DFT-r2SCAN gives Cs2TiI2Br4 in I4/mmm a r2SCAN band gap without spin-orbit coupling of 1.29 eV. In experiments on Cs2TiI2Br4 (alloy, Fm-3m), the optical gap is 1.13 eV (indirect optical onset). DFT-r2SCAN gives AgCs2NbSe4 in Fddd, No. 70 a r2SCAN band gap without spin-orbit coupling of 2.12 eV. DFT-r2SCAN gives Rb2HgPo in Fm-3m a r2SCAN band gap without spin-orbit coupling of 2.10 eV. DFT-r2SCAN gives BaF6Pb2 in C2/m, No. 12 a r2SCAN band gap without spin-orbit coupling of 4.31 eV. DFT-r2SCAN gives O6SrTi2Zn in C2/c, No. 15 a r2SCAN band gap without spin-orbit coupling of 3.75 eV. DFT-r2SCAN gives BCuSe2 in Pna21, No. 33 a r2SCAN band gap without spin-orbit coupling of 1.86 eV. DFT-r2SCAN predicts that CsHgScCl6 in P312 has a r2SCAN band gap without spin-orbit coupling of 3.17 eV. DFT-r2SCAN gives Ca3LaP3 in P213 a r2SCAN band gap without spin-orbit coupling of 1.56 eV. DFT-r2SCAN predicts that H3NNaO3P in P63, No. 173 has a r2SCAN band gap without spin-orbit coupling of 5.90 eV. DFT-r2SCAN predicts that O10S3Sr in P21/c, No. 14 has a r2SCAN band gap without spin-orbit coupling of 5.94 eV. DFT-r2SCAN predicts that BeHgS2 in P-4m2, No. 115 has a r2SCAN band gap without spin-orbit coupling of 1.48 eV. DFT-r2SCAN gives BiCaO3 in P21/c, No. 14 a r2SCAN band gap without spin-orbit coupling of 1.03 eV. DFT-r2SCAN predicts that C8H8N8S2Zn in P-1 has a r2SCAN band gap without spin-orbit coupling of 3.88 eV.